Calculated properties

* Al$_3$N$_2$P (space group P3m1): TPSS V/N 13.3 Å³ per atom
* Cu2CdSnTe4 (space group I-42m): r2SCAN meta-GGA V/N 30.3 Å³ per atom
* Sc$_5$S$_7$ (space group C2/m): r2SCAN meta-GGA V/N 19.3 Å³ per atom
* MgLaIrGe$_2$ (space group I$\bar{4}$m2): r²SCAN-L V/N 19.7 Å³ per atom
* Ba(O2)2 (space group C2/c): r2SCAN meta-GGA V/N 14.4 Å³ per atom
* Cu$_4$CoI$_5$ (space group P1): r2SCAN meta-GGA V/N 27.4 Å³ per atom
* Si (space group C2/m): r2SCAN meta-GGA V/N 21.0 Å³ per atom; vs expt.: Si (Fd-3m): volume 20.02 Å³/atom (diffraction)
* YSi$_2$TaS$_8$ (space group I$\bar{4}$m2): r2SCAN meta-GGA V/N 21.4 Å³ per atom
* Zn$_5$S$_4$Te (space group R3m): SCAN+rVV10 V/N 20.8 Å³ per atom
* Tl$_2$BiOF$_5$ (space group I4mm): GGA-PBEsol V/N 19.4 Å³ per atom
* Pb$_5$Se$_4$Te (space group R$\bar{3}$m): r2SCAN meta-GGA V/N 30.5 Å³ per atom
* Ta$_2$Nb$_4$Mo (space group P$\bar{1}$): r2SCAN meta-GGA V/N 17.6 Å³ per atom
* V$_2$GeN (space group P6$_3$/mmc): PET-OMat-S (machine-learned potential) V/N 11.8 Å³ per atom
* BaYZn$_2$Ga$_2$ (space group P$\bar{3}$m1): SevenNet-l3i5 (machine-learned potential) V/N 24.7 Å³ per atom
* Zn4TeSSe2 (space group Pm, No. 6), Pm order with 46% unlike pairs: PET-OMat-S (machine-learned potential) V/N 24.2 Å³ per atom
* SrScZn$_2$Ga$_2$ (space group P$\bar{3}$m1): SevenNet-l3i5 (machine-learned potential) V/N 21.4 Å³ per atom